Task: estimate the vdW-DF3-opt2 result for lithium niobite (LiNbO2).
Answer: cell volume per atom 9.5 Å^3/atom
In the lab, it shows a volume of 9.66 Å³/atom (diffraction).

Task: estimate the HSE06 result for Na2AcLuSe4 in #10.
Answer: cell volume per atom 27.8 Å^3/atom

Task: estimate the r2SCAN+rVV10 result for C13H9ClN2O2 in #4.
Answer: cell volume per atom 9.8 Å^3/atom

Task: estimate the r2SCAN+rVV10 result for C10H13Cl2NO4 in P-1.
Answer: cell volume per atom 9.7 Å^3/atom

Task: estimate the r2SCAN+D3(BJ) result for 2H-NbS2 (+1% uniaxial strain along [11-20]).
Answer: cell volume per atom 19.2 Å^3/atom

Q: What does r2SCAN give for a random alloy of Ni0.492Co0.508 in Fm-3m?
A: The cell volume per atom is 10.6 Å^3/atom.

Q: What does r2SCAN give for Sr2Ir2Ga in #15?
A: The cell volume per atom is 23.0 Å^3/atom.

Q: What does r2SCAN give for EuMnCoGe2 in #119?
A: The cell volume per atom is 18.0 Å^3/atom.

Task: estimate the r2SCAN+rVV10 result for AgIn3Sn2Se8 in #160.
Answer: cell volume per atom 27.0 Å^3/atom

Q: What does HSE06 give for CuAu3In5Sn3 in #8?
A: The cell volume per atom is 23.7 Å^3/atom.

Q: What does r2SCAN give for MgGaTlSe2Te2 in #5?
A: The cell volume per atom is 31.0 Å^3/atom.

Task: estimate the r2SCAN+SOC result for B-Ta2O5 in #15 (-0.5% biaxial strain in the (001) plane).
Answer: cell volume per atom 11.9 Å^3/atom
When unstrained Ta2O5 (Pmmm) is measured, the volume is 12.73 Å³/atom (diffraction).

Task: estimate the BEEF-vdW result for LaPdSi in P-6m2.
Answer: cell volume per atom 22.7 Å^3/atom

Task: estimate the PET-OMat-S (machine-learned potential) result for NbMoC2 in #194.
Answer: cell volume per atom 11.1 Å^3/atom

Q: What does r2SCAN give for Ca3Zn2S5 in #31?
A: The cell volume per atom is 21.8 Å^3/atom.

Q: What does r2SCAN give for Mg3NiAg2 in #123?
A: The cell volume per atom is 16.6 Å^3/atom.

Q: What does GAM give for Y4CoPtPd in #10?
A: The cell volume per atom is 23.7 Å^3/atom.

Task: estimate the r2SCAN+rVV10 result for SrPb2Br6 in #166.
Answer: cell volume per atom 35.5 Å^3/atom

Q: What does PBEsol give for Gd3Ag2Al in #123?
A: The cell volume per atom is 23.4 Å^3/atom.

Task: estimate the r2SCAN result for NbOF3 in #19.
Answer: cell volume per atom 13.3 Å^3/atom

Q: What does r2SCAN give for Y2HfN3 in #71?
A: The cell volume per atom is 13.4 Å^3/atom.

Task: estimate the r2SCAN result for Nb4Fe5Sb4 in #215.
Answer: cell volume per atom 16.6 Å^3/atom

Task: estimate the r2SCAN result for Fe2Zn5 in #12.
Answer: cell volume per atom 13.3 Å^3/atom

Q: What does r2SCAN+rVV10 give for C11H8Br2N4 in #9?
A: The cell volume per atom is 11.3 Å^3/atom.

Q: What does r2SCAN+rVV10 give for FrCuTe3Se in #19?
A: The cell volume per atom is 34.4 Å^3/atom.

Task: estimate the SevenNet-0 (machine-learned potential) result for Ba2InAsO6 in #225.
Answer: cell volume per atom 13.8 Å^3/atom

Task: estimate the r2SCAN result for Ba3MnTa2O9 in #164.
Answer: cell volume per atom 14.0 Å^3/atom

Q: What does r2SCAN+rVV10 give for InAlSeS2 in #36?
A: The cell volume per atom is 23.3 Å^3/atom.

Q: What does r2SCAN give for Ag2MgGeS4 in #111?
A: The cell volume per atom is 22.4 Å^3/atom.

Task: estimate the vdW-DF3-opt1 result for In3Sc2Os in P4/mmm.
Answer: cell volume per atom 21.6 Å^3/atom

Task: estimate the PBEsol result for Ti5O in #15.
Answer: cell volume per atom 14.5 Å^3/atom

Q: What does HSE06 give for Cs2AsPS6 in Imm2?
A: The cell volume per atom is 33.7 Å^3/atom.